We ran LDA on CHN5O3 (space group Cc) (-2.4% uniaxial strain along [001], other dimensions held) and found that its calculated band gap is 3.09 eV.

We ran GW (G0W0@PBEsol) on NbInO4 (space group No. 65) and found that its calculated band gap is 3.56 eV.

We ran HSE06 on Mg2PtAu6 (space group C2/m) and found that its calculated band gap is 0.00 eV.

We ran HSE06 on RuAlTi (space group No. 47) (1 + 1 superlattice) and found that its calculated band gap is 0.00 eV.

We ran rVV10 on stibnite Sb2S3 (space group Pnma) and found that its calculated band gap is 1.22 eV. When it is measured, the band gap is 1.7 eV (0 K).

We ran SG4 on AlZn2Y4Li (space group No. 166) and found that its calculated band gap is 0.00 eV.

When CuTlF2 (space group No. 11) is calculated with HSE06, the calculated band gap is 3.32 eV.

When NiSrPN (space group No. 129) is calculated with HSE06, the calculated band gap is 0.00 eV.

When BaSrFe2Co2P4 (space group C222) (1 + 1 superlattice) is calculated with HSE03, the calculated band gap is 0.00 eV.

When LaCaAsS (space group No. 160) is calculated with HSE06, the calculated band gap is 1.17 eV.

When the (100) facet of InPt2U2 (space group No. 127) (3.8 Å film) is calculated with HSE06 (remark: not the ground state), the calculated band gap is 0.00 eV. Experiment gives bulk InPt2U2 (U3Si2 type, P4/mbm) a band gap of 0 eV (a metal, no gap).

When LiAuH2 (space group R-3m) is calculated with QSGW, the calculated band gap is 1.45 eV.

When orthorhombic CoTe2 (space group Pnnm) is calculated with HSE06, the calculated band gap is 0.00 eV. In the lab, it shows a band gap of 0 eV (a metal, no gap).

When a (001) surface slab of Cu2Pt (about 11 Å thick) is calculated with HSE06, the calculated band gap is 0.00 eV.

We ran r2SCAN on Al2MgO4 (space group No. 156) and found that its calculated band gap is 5.68 eV.

We ran LDA on SnZrBa2O6 (space group No. 225) and found that its calculated band gap is 4.42 eV. In experiments on BaZr0.5Sn0.5O3 (alloy, Pm-3m), the band gap is 4.2 eV (UV-vis diffuse reflectance at room temperature).

When AuBaF6 (space group No. 2) is calculated with HSE06, the calculated band gap is 2.60 eV.

We ran HSE06 on Sn2Cu3Pd4 (space group No. 12) (+1% biaxial strain in the (100) plane) and found that its calculated band gap is 0.00 eV.

When YCmV2O8 (space group I-4m2) is calculated with HSE06, the calculated band gap is 4.04 eV.

We ran r2SCAN on CoCs2Cl5F (space group No. 107) (remark: doubtful: the cells may be in different spin or electronic states, so their differences needn't come from the stated change) and found that its calculated band gap is 0.00 eV.

We ran HSE06 on the (110) facet of Ni3Cs2S4 (space group No. 69) (10.1 Å film) (remark: doubtful: the run may have ended in a false, metastable or unconverged electronic or spin state) and found that its calculated band gap is 0.00 eV.

We ran rev-vdW-DF2 on Al3Ru4W (space group No. 139) (-2.25% uniaxial strain along [100]) and found that its calculated band gap is 0.00 eV.

We ran r²SCANh on ErFeO3 (space group Pnma) (remark: 4f levels left out) and found that its calculated band gap is 3.07 eV. Experimentally, ErFeO3 (Pnma) has a band gap of 2.1 eV (nanostructure).

When MnBiKCl6 (space group No. 163) is calculated with HSE06, the calculated band gap is 4.74 eV.